Computed values

Compound & Symmetry & Case & Method & Result & expt. \\
\hline
ZnF$_{2}$ & P3$_{1}$21 & - & r²SCAN & volume per atom 13.4 Å^3/atom & ZnF2 (P42/mnm): volume = 11.55 Å³/atom (diffraction) \\
K$_{3}$AcI$_{6}$ & R-3 & - & HSE06 & theoretical bandgap 5.13 eV & - \\
SbO2 & Pna21 & - & r²SCAN & crystal density 6.52 g cm⁻³; energy relative to competing phases -83 meV/atom; energy of cohesion 4.24 eV atom⁻¹ & density = 6.64 g/cm³ (orthorhombic, 298 K); SbO2 (phase not stated): cohesive energy = 4.1853 eV per atom (0 K) \\
La2AcS4 & I-42d & - & r²SCAN & crystal density 6.03 g cm⁻³; energy relative to competing phases 46 meV/atom; energy of cohesion 5.77 eV atom⁻¹; D(E$_{F}$) 0.88 per eV per atom & - \\
rutile-type VF$_{2}$ & - & - & r2SCAN+U & crystal density 3.94 g cm⁻³; energy relative to competing phases -119 meV/atom & density = 3960 kg/m³ (tetragonal) \\
YTiNbO$_{6}$ & P2$_{1}$2$_{1}$2$_{1}$ & - & r²SCAN & formation energy per atom -3.40 eV atom⁻¹ & - \\
AgCuSn3 & P3m1 & - & SevenNet-l3i5 (machine-learned potential) & volume per atom 23.4 Å^3/atom & - \\
Li$_{2}$TaVO$_{6}$ & R3 & - & r²SCAN & theoretical minimum direct band gap 2.92 eV & - \\
Sr$_{2}$ZnP$_{2}$ & I4/mmm & - & PET-MAD-S 1.6 (machine-learned potential) & Hill-averaged shear modulus G$_{H}$ 16.81 GPa; Young's modulus (Voigt–Reuss–Hill average) 44.07 GPa; stiffness matrix element C11 79.94 GPa; stiffness matrix element C12 29.51 GPa; stiffness matrix element C13 8.34 GPa; stiffness matrix element C33 96.45 GPa & - \\
AlBNP & P3m1 & -1% [1-100] uniaxial strain & PBEsol & lowest ω$_{opt}$(Γ) (< 0 if imaginary) 177.7 1/cm & - \\
LiBO$_{2}$ & I-42d & - & HSE06 & formation energy per atom -2.49 eV atom⁻¹ & LiBO2 (P21/c): formation enthalpy = -246 kcal/mol, or -2.667 eV/atom (polycrystal, 298 K, solution calorimetry) \\
rocksalt TaC & Fm-3m & under biaxial strain of +1% in the (001) plane, other dimensions fixed & r²SCAN & N(E) within ~0.2 eV of E$_{F}$ 0.311 states/eV per atom; average v$_{F}$ 9.790 10⁵ m/s; unscreened plasma energy averaged over polarisation directions 8.317 eV; free-carrier plasma energy in the ab plane 8.309 eV; free-carrier plasma energy in the c direction 8.332 eV; bulk resistivity × MFP, directional mean 7.095 10⁻¹⁶ Ω m² & unstrained TaC (Fm-3m): plasma energy = 7.9 eV (fit to optical phase data) \\
Na$_{4}$CoO$_{4}$F & C2/m & - & r²SCAN & highest magnetic moment on any atom 2.86 μ_B; J$_{s}$ 0.00 T; energy gain of the FM state over the most stable alternative spin configuration -45 meV per magnetic atom & - \\
rocksalt NaBr & - & - & PBEsol & hole effective mass m$_{h}$* harmonically averaged over directions 0.956 m_0; Hill-averaged shear modulus G$_{H}$ 12.12 GPa; Young's modulus (Voigt–Reuss–Hill average) 30.62 GPa; stiffness matrix element C11 45.61 GPa; stiffness matrix element C12 9.48 GPa & shear modulus = 11.71 GPa (rock salt, 300 K, Hill average of single-crystal elastic constants, ultrasonic pulse), Young's modulus = 29.26 GPa (NaCl structure, polycrystal, 298 K, Voigt-Reuss-Hill average of single-crystal constants, from single-crystal elastic constants), C11 = 40.2 GPa (single crystal, 298 K), C12 = 9.7 GPa (rock-salt, single crystal, 293 K) \\
In3GaSe4 & P21/m & sheet, 1 layer & PET-OMat-S+D3(BJ) (machine-learned potential) & energy of cleavage 0.30 J m⁻² & - \\
PbLu$_{2}$F$_{8}$ & C2/m & - & r²SCAN & crystal density 8.27 g cm⁻³; energy of cohesion 5.58 eV atom⁻¹ & - \\
NaMgPdH$_{6}$ & F-43m & - & r²SCAN & crystal density 3.41 g cm⁻³; energy relative to competing phases 139 meV/atom; energy of cohesion 2.44 eV atom⁻¹; D(E$_{F}$) 0.19 per eV per atom & - \\
wurtzite CuCl & - & - & PBE & formation energy per atom -0.40 eV atom⁻¹ & CuCl (F-43m): formation enthalpy = -34.3 kcal/mol, or -0.744 eV/atom (291 K) \\
EuRh$_{2}$Be$_{2}$ & I4/mmm & - & r²SCAN & crystal density 7.72 g cm⁻³; energy of cohesion 4.65 eV atom⁻¹; D(E$_{F}$) 0.97 per eV per atom & - \\
LiFeO$_{2}$ & C2/m & - & r2SCAN+U & highest magnetic moment on any atom 3.87 μ_B; J$_{s}$ 0.00 T; energy gain of the FM state over the most stable alternative spin configuration -133 meV per magnetic atom & LiFeO2 (tetragonal, I41/amd): ordered moment = 4.5 μB (for Fe, 77 K) \\
Nb$_{2}$TiC$_{3}$ & P-3m1 & - & PBEsol & stiffness matrix element C33 540.0 GPa; stiffness matrix element C44 234.0 GPa; unscreened plasma energy averaged over polarisation directions 6.183 eV; free-carrier plasma energy in the ab plane 6.111 eV; free-carrier plasma energy in the c direction 6.324 eV; bulk resistivity × MFP, directional mean 9.024 10⁻¹⁶ Ω m² & - \\
L21 NbRu$_{2}$Al & - & under 9 GPa & PBEsol & volume per atom 13.9 Å^3/atom & NbRu2Al (Fm-3m) at ambient pressure: volume = 14.43 Å³/atom (diffraction) \\
VPS$_{3}$ & R-3 & - & r2SCAN+rVV10 & crystal density 3.08 g cm⁻³; energy relative to competing phases -41 meV/atom; energy of cohesion 4.33 eV atom⁻¹ & - \\
VNbCB & P3m1 & - & r²SCAN & formation energy per atom -0.60 eV atom⁻¹ & - \\